compound, symmetry, case, measured, method, remark, result
tetragonal Rb2ReBr5F, I4mm, -, -, r²SCAN+rVV10, -, E above hull 36 meV atom⁻¹; atomisation energy per atom 3.45 eV/atom; volumetric mass density 4.72 g cm⁻³; energy of formation including the spin-orbit interaction -1.442 eV/atom
tetragonal Y3Ru2Ag, P4/mmm, -, -, r²SCAN, -, electric field gradient Vzz at Ru 3.33 ×10²¹ V/m²; Ru-site field-gradient asymmetry parameter 0.00; modulus of the ruthenium nuclear quadrupole coupling e²Qq/h 37.0 MHz; highest-frequency Ru NQR line 11.1 MHz; electric field gradient Vzz at Ag -3.82 ×10²¹ V/m²; Ag-site field-gradient asymmetry parameter 0.00
U4FeGa12, Im-3m, -, -, r²SCAN, -, elastic stiffness C11 179 GPa; elastic stiffness C12 52.6 GPa; elastic stiffness C44 72.2 GPa
film of TaNi3(010) [Pmmn] on Cu2CdGeTe4(001) [I-42m], -, -, -, r²SCAN+rVV10, this method failed a lab check: work of separation, work of separation per unit area 3.09 J m-2
monoclinic Al5GaP2As4, C2, -, -, GGA-PBEsol, -, E_form -0.2 eV/atom
orthorhombic ordered Sr0.75Ca0.25FeO3(0 1 1) surface, Amm2, "outermost layer half a layer of O, subsurface SrCaFe2O2, 4 O and O", -, r²SCAN, -, work function Φ 5.8 eV
orthorhombic SrCuO2, -, -2.4% [001] uniaxial strain, "unstrained SrCuO2 (Cmcm): band gap = 1.42 eV (single crystal, 300 K, polarized absorption)", HSE, -, calculated energy band gap 0.0 eV
rhombohedral NaLuS2, R-3m, -, -, r²SCAN, -, lowest optical phonon frequency at Γ (imaginary shown as negative) 122.6 cm⁻¹; ⟨ε∞⟩ 4.834; isotropically averaged refractive index n(λ → ∞) 2.199; ne − no -0.281